Task: estimate the r²SCAN result for CaGa4O7 (C2/c) (+0.5% uniaxial strain along [010]).
Answer: longest Ga–neighbour distance in the first coordination sphere 1.887 angstrom and average lateral strain -0.165 %

Q: What does HSE give for triclinic CaO₄Ru (P1̄)?
A: The magnetization M is 0.00 μB/atom.

Q: What does GGA-PBEsol give for rhombohedral Cl₆MgSn (R3̄)?
A: The bulk modulus is 27 GPa.

Q: What does r2SCAN+rVV10 give for orthorhombic Ag₂BaSe₂ (Pnma)?
A: The average Bader volume of Ag is 20.7 Å³, the average Bader volume of Ba is 27.3 Å³ and the average Bader volume of Se is 29.3 Å³.

Task: estimate the r²SCAN result for Y2Ga2Ge (C2/m).
Answer: ⟨ε2^inter⟩ (800–2500 nm) 27

Task: estimate the MACE-MPA-0 (machine-learned potential) result for BaZnSi (P63/mmc).
Answer: volume 27.4 Å3/atom
Measurements on it find a volume of 26.90 Å³/atom (diffraction).

Task: estimate the RPA result for orthorhombic As₂O₅ (based on the r2SCAN crystal structure) (remark: from grey As).
Answer: formation energy -1.34 eV per atom
Experiment gives it a formation enthalpy of -924.9 kJ/mol, or -1.369 eV/atom.

Task: estimate the r2SCAN+rVV10 with HSE06 band edges result for a Te-on-S antisite defect in rhombohedral Bi₂S₂Te (R3m) (3a site (0, 0, 0.83), most favorable growth conditions for the defect).
Answer: formation energy at the VBM for charge state +2 -0.38 eV, formation energy at the VBM for charge state +1 0.13 eV and formation energy at the VBM for charge state 0 0.08 eV

Q: What does r²SCAN give for rhombohedral As₂Ba₃O₈ (R3̄m)?
A: The average Bader volume of Ba is 23.0 Å³, the average Bader volume of As is 7.6 Å³ and the average Bader volume of O is 15.2 Å³.

Task: estimate the PBEsol+DMFT at 600 K with a fixed double counting result for orthorhombic Fe₃Ge₃Ti₂V (Pnma) (double counting: fixed, bands: pbesol, kelvin: 600).
Answer: magnetic-ion PDOS normalized to the total DOS at the poorer DMFT gap edge (0 when the gap is absent or determined by a wide band) 0.00 %

Task: estimate the r2SCAN+rVV10 result for trigonal Ca₂Se₃Sr (P3̄m1).
Answer: zz component of the Sr electric-field-gradient tensor in its principal axis system -1.10 ×10²¹ V/m², Sr quadrupolar asymmetry parameter ηQ 0.00, size of the Sr NMR quadrupolar coupling CQ 8.12 MHz, highest zero-field quadrupole resonance frequency of the Sr nuclei 1.35 MHz, zz component of the Ca electric-field-gradient tensor in its principal axis system 0.192 ×10²¹ V/m² and Ca quadrupolar asymmetry parameter ηQ 0.00

Q: What does r2SCAN+rVV10 give for triclinic AsF₁₀HPb₂ (P1̄)?
A: The zz component of the Pb electric-field-gradient tensor in its principal axis system is -18.3 ×10²¹ V/m², the Pb quadrupolar asymmetry parameter ηQ is 0.65, the zz component of the As electric-field-gradient tensor in its principal axis system is 0.81 ×10²¹ V/m², the As quadrupolar asymmetry parameter ηQ is 0.78, the size of the As NMR quadrupolar coupling CQ is 6.07 MHz and the highest zero-field quadrupole resonance frequency of the As nuclei is 3.33 MHz.

Q: What does r2SCAN+rVV10 give for tin indium oxide glass (Sn₀.₇₂In₀.₂₈O₁.₈₆) (remark: a learned potential made the glass; this method failed its lab check; its conductivities tend to be low)?
A: The Allen–Feldman thermal conductivity κAF at T = 600 K is 0.932 W/mK.

Q: What does r2SCAN+rVV10 give for the (10-10) surface of RbPbAu3Si2Te6 (P312)?
A: The surface energy γ is 0.26 J/m2.

Q: What does r²SCAN give for the (010) surface of CeRu2B2 (Fddd) (ending in B over CeRu2)?
A: The vacuum work function is 3.89 eV.

Q: What does PET-OMat-S (machine-learned potential) give for trigonal As₂Be₂Zn (P3m1)?
A: The wavenumber of the lowest-lying optical phonon at the Brillouin zone centre (negative if imaginary) is 37.11 cm⁻¹.